First-principles data

Q: What does HSE06 hybrid DFT give for C16H6Cu2N16 (P21/c)?
A: The calculated minimum direct band gap is 3.08 eV.

Q: What does HSE06 hybrid DFT give for Ni2 O15 V8 (C2/c)?
A: The calculated minimum direct band gap is 0.92 eV.

Q: What does QSGW with the vertex give for chalcopyrite CdGeP2 (I-42d) (on the r2SCAN structure)?
A: The calculated minimum direct band gap is 1.68 eV.
In the lab, CdGeP2 (I-42d) shows a band gap of 1.72 eV (chalcopyrite, 298 K, direct).

Task: estimate the r2SCAN0 result for Ba1 S5 Sn2 (Pccn).
Answer: calculated minimum direct band gap 3.67 eV

Q: What does HSE06 hybrid DFT give for C20H16MnN6O10 (P-1)?
A: The calculated minimum direct band gap is 3.45 eV.

Task: estimate the HSE06 hybrid DFT result for Ca2 P4 Pa1 Sc1 (P2/m).
Answer: calculated minimum direct band gap 0.81 eV, calculated band-gap energy (incl. SOC) 0.76 eV and calculated minimum vertical band gap in the presence of SOC 0.76 eV

Task: estimate the r2SCAN0 result for zinc-blende BP (F-43m) (on the r2SCAN structure).
Answer: calculated minimum direct band gap 5.08 eV
Experimentally, BP (F-43m) has a smallest direct gap of 4.25 eV (film, photo- and electroreflectance).

Q: What does r2SCAN+U give for potassium manganese chloride (Pnma)?
A: The calculated minimum direct band gap is 4.20 eV.

Q: What does HSE06 hybrid DFT give for PbSn2GeTe4 (Cm)?
A: The calculated minimum direct band gap is 0.23 eV.

Q: What does HSE06 hybrid DFT give for Fe1 La2 O6 Sn1 (R-3)?
A: The calculated minimum direct band gap is 3.12 eV and the calculated band-gap energy (incl. SOC) is 3.02 eV.

Task: estimate the HSE06 hybrid DFT result for F4 Ni1 Tl2 (I4/mmm).
Answer: calculated minimum direct band gap 4.56 eV and calculated band-gap energy (incl. SOC) 4.32 eV

Task: estimate the HSE06 hybrid DFT result for InSb2S4F (C2/m).
Answer: calculated minimum direct band gap 1.95 eV, calculated band-gap energy (incl. SOC) 1.85 eV and calculated minimum vertical band gap in the presence of SOC 1.91 eV

Task: estimate the HSE06 hybrid DFT result for CH6N8O5 (P21/m).
Answer: calculated minimum direct band gap 4.61 eV and calculated band-gap energy (incl. SOC) 4.61 eV

Task: estimate the HSE06 hybrid DFT result for Sr3P2 (C2/m).
Answer: calculated minimum direct band gap 2.29 eV and calculated band-gap energy (incl. SOC) 2.25 eV

Q: What does r2SCANh give for Li2 Mn1 O6 W1 (R3)?
A: The calculated minimum direct band gap is 2.73 eV, the density ρ is 6.20 g/cm3 and the signed distance to the hull of all other phases (positive above) is 58 meV atom⁻¹.

Task: estimate the r2SCAN+rVV10 result for La3 S6 Sb1 (Cmc21).
Answer: calculated minimum direct band gap 1.65 eV and calculated band-gap energy (incl. SOC) 1.50 eV